{"compound": "BrCrMnSe2", "space_group": "Pnma", "method": "DFT (r2SCAN)", "atomic volume [Å³/atom]": 22.6}
{"compound": "Ba5Cd2Ga3Pb", "space_group": "P-6m2", "method": "DFT (r2SCAN)", "atomic volume [Å³/atom]": 33.7}
{"compound": "barium cerium oxide (BaCeO3)", "space_group": "Cmcm", "method": "DFT (r2SCAN)", "atomic volume [Å³/atom]": 17.1, "measured": "BaCeO3 (Pnma): volume 16.92 Å³/atom (diffraction)"}
{"compound": "zinc-blende Sn0.5Ge0.5", "system": "-1.5% biaxial strain in the (001) plane", "method": "PET-OMAD-S (machine-learned potential)", "atomic volume [Å³/atom]": 28.1}
{"compound": "H2K2PbS3", "space_group": "Cm", "method": "r²SCAN+rVV10", "atomic volume [Å³/atom]": 23.2}
{"compound": "yttrium dialuminide (YAl2)", "space_group": "P6_3/mmc", "method": "DFT (r2SCAN)", "atomic volume [Å³/atom]": 20.2}
{"compound": "Lu2O4Pb", "space_group": "Pnma", "method": "DFT (r2SCAN)", "atomic volume [Å³/atom]": 14.3}
{"compound": "N2ZnZr", "space_group": "R-3m", "method": "r²SCAN+D4", "atomic volume [Å³/atom]": 11.7}